Computed values

r²SCAN+rVV10 run on chalcopyrite CaGeN2(100) covered by hexagonal Ho(10-10) finished: shortest interfacial contact distance = 2.11 angstrom, interfacial dipole = 0.66 eV
HSE12s run on AgAlS2 (silver aluminum disulfide) (Pna2_1), uniaxially strained by +3% along [001], zero transverse strain finished: computed minimum vertical band gap = 3.315 eV, strain energy per atom = 6.831 meV/atom, σ (uniaxial, tension positive) = 3.361 GPa; vs experimental value: unstrained AgAlS2 (I-42d): band gap 3.13 eV (single crystal, room-temperature gap)